{"compound": "trigonal ZrMo₃S₆Te₂", "space_group": "P3m1", "method": "rVV10", "lowest optical phonon at the zone centre (negative if imaginary) [cm⁻¹]": 13.44}
{"compound": "tetragonal VIr₅", "space_group": "P4/mmm", "method": "PBEsol", "lowest optical phonon at the zone centre (negative if imaginary) [cm⁻¹]": 78.74}
{"compound": "cubic LaFeO₃", "method": "PBEsol", "remark": "doubtful", "lowest optical phonon at the zone centre (negative if imaginary) [cm⁻¹]": 110.9}
{"compound": "triclinic SnHfSiGeO₇", "space_group": "P1", "method": "r2SCAN", "lowest optical phonon at the zone centre (negative if imaginary) [cm⁻¹]": 67.26, "mean electronic relative permittivity": 3.961, "long-wavelength refractive index (mean over directions)": 1.990}
{"compound": "B2ClBr5", "space_group": "Pm", "method": "vdW-DF", "lowest optical phonon at the zone centre (negative if imaginary) [cm⁻¹]": 23.66}
{"compound": "rhombohedral CsKBrI", "space_group": "R3m", "system": "uniaxial [0001] strain of -1%", "method": "PBEsol", "lowest optical phonon at the zone centre (negative if imaginary) [cm⁻¹]": 53.90, "mean electronic relative permittivity": 2.819, "long-wavelength refractive index (mean over directions)": 1.679, "birefringence (extraordinary less ordinary index)": 0.004}
{"compound": "TiRu3", "space_group": "P63/mmc", "method": "PBEsol", "lowest optical phonon at the zone centre (negative if imaginary) [cm⁻¹]": 104.0}
{"compound": "orthorhombic Hf₂PbGeO₈", "space_group": "Cmm2", "method": "PBEsol", "lowest optical phonon at the zone centre (negative if imaginary) [cm⁻¹]": 69.49}
{"compound": "tetragonal Mg₃Y₂Hf", "space_group": "P4/mmm", "method": "PBEsol", "lowest optical phonon at the zone centre (negative if imaginary) [cm⁻¹]": 77.34}
{"compound": "cubic BaSi₂", "system": "+2% equibiaxial strain in (111), other strain components zero", "method": "HSE06", "lowest optical phonon at the zone centre (negative if imaginary) [cm⁻¹]": 51.97}
{"compound": "Ca2GeI6", "space_group": "R-3m", "method": "HSE06+D3(BJ)", "lowest optical phonon at the zone centre (negative if imaginary) [cm⁻¹]": 17.42}
{"compound": "rhombohedral SnGeBi₂Te₅", "space_group": "R3m", "system": "uniaxial [1-100] strain of +1.6%", "method": "r²SCAN+rVV10", "lowest optical phonon at the zone centre (negative if imaginary) [cm⁻¹]": 24.19}
{"compound": "rhombohedral Na₂CdSnCl₆", "space_group": "R3", "method": "r2SCAN", "lowest optical phonon at the zone centre (negative if imaginary) [cm⁻¹]": 68.46}
{"compound": "tetragonal LiGaO₂", "space_group": "I-42d", "experimental value": "LiGaO2 (Pna21): electronic permittivity 3.017 (along c, ellipsometry), refractive index 1.804 (single crystal, at 410 nm, greatest principal value, x and z indices not resolved)", "method": "r²SCAN+D3(BJ)", "lowest optical phonon at the zone centre (negative if imaginary) [cm⁻¹]": 211.1, "mean electronic relative permittivity": 3.133, "long-wavelength refractive index (mean over directions)": 1.770, "birefringence (extraordinary less ordinary index)": 0.044}
{"compound": "tetragonal VIr₂Rh", "space_group": "P4/mmm", "system": "(110) biaxial strain, ε = -2%", "method": "BEEF-vdW", "lowest optical phonon at the zone centre (negative if imaginary) [cm⁻¹]": 110.3}
{"compound": "tetragonal Be₂CuAlTe₄", "space_group": "I-42m", "system": "4.5 GPa", "method": "PBEsol", "lowest optical phonon at the zone centre (negative if imaginary) [cm⁻¹]": 69.68, "mean electronic relative permittivity": 8.749, "long-wavelength refractive index (mean over directions)": 2.958}
{"compound": "SrZn5", "space_group": "P6/mmm", "method": "PET-OMat-S (machine-learned potential)", "lowest optical phonon at the zone centre (negative if imaginary) [cm⁻¹]": 76.37}
{"compound": "CoCu8", "space_group": "I4/mmm", "method": "MACE-MPA-0 (machine-learned potential)", "lowest optical phonon at the zone centre (negative if imaginary) [cm⁻¹]": 134.3}
{"compound": "hexagonal SrNiP", "space_group": "P-6m2", "method": "r2SCAN", "lowest optical phonon at the zone centre (negative if imaginary) [cm⁻¹]": 130.1}
{"compound": "rhombohedral Hf₃Te₂Se", "space_group": "R32", "method": "optPBE-vdW", "lowest optical phonon at the zone centre (negative if imaginary) [cm⁻¹]": 85.36}
{"compound": "tetragonal Ga₂S₃", "space_group": "I4₁md", "method": "PBEsol", "lowest optical phonon at the zone centre (negative if imaginary) [cm⁻¹]": 68.39}
{"compound": "orthorhombic YInO₃", "method": "PBEsol", "lowest optical phonon at the zone centre (negative if imaginary) [cm⁻¹]": 28.87, "mean electronic relative permittivity": 4.664, "long-wavelength refractive index (mean over directions)": 2.160}
{"compound": "trigonal Ti₄STe₇", "space_group": "P3m1", "method": "r²SCAN+rVV10", "lowest optical phonon at the zone centre (negative if imaginary) [cm⁻¹]": 12.80}
{"compound": "cubic NbRu₂Ga", "space_group": "Fm-3m", "system": "keeping the VRu₂Ga lattice", "method": "r2SCAN", "lowest optical phonon at the zone centre (negative if imaginary) [cm⁻¹]": 234.7}
{"compound": "monoclinic Cu₄AgAl", "space_group": "C2/m", "method": "PET-OMAD-S (machine-learned potential)", "lowest optical phonon at the zone centre (negative if imaginary) [cm⁻¹]": 105.5}
{"compound": "monoclinic Al₂GaB₂P₅", "space_group": "Cm", "system": "uniaxial [010] strain of +3%", "method": "PBEsol", "lowest optical phonon at the zone centre (negative if imaginary) [cm⁻¹]": 101.2}
{"compound": "orthorhombic C₅H₅BrClN", "space_group": "Pca2₁", "system": "2 GPa", "method": "PET-OMat-S+D3(BJ) (machine-learned potential)", "remark": "doubtful: it relaxed to a cell whose proportions differ from the given one's by over 8%", "lowest optical phonon at the zone centre (negative if imaginary) [cm⁻¹]": -28.70}
{"compound": "herzenbergite (SnS)", "system": "(001) biaxial strain, ε = +3%", "method": "LDA", "lowest optical phonon at the zone centre (negative if imaginary) [cm⁻¹]": 36.23}
{"compound": "rhombohedral BaAs₂Te₄", "space_group": "R-3m", "method": "LDA", "lowest optical phonon at the zone centre (negative if imaginary) [cm⁻¹]": 40.58}
{"compound": "monoclinic SnF₄", "space_group": "C2/c", "system": "2 GPa", "method": "PET-OMat-S+D3(BJ) (machine-learned potential)", "lowest optical phonon at the zone centre (negative if imaginary) [cm⁻¹]": 114.5}
{"compound": "tetragonal InBi", "space_group": "P4/nmm", "system": "+2.4% equibiaxial strain in (001), other strain components zero", "method": "rev-vdW-DF2", "lowest optical phonon at the zone centre (negative if imaginary) [cm⁻¹]": 36.75}
{"compound": "tetragonal Cd₄SnSiO₈", "space_group": "I-4", "method": "r2SCAN", "lowest optical phonon at the zone centre (negative if imaginary) [cm⁻¹]": 43.81, "mean electronic relative permittivity": 3.840, "long-wavelength refractive index (mean over directions)": 1.960}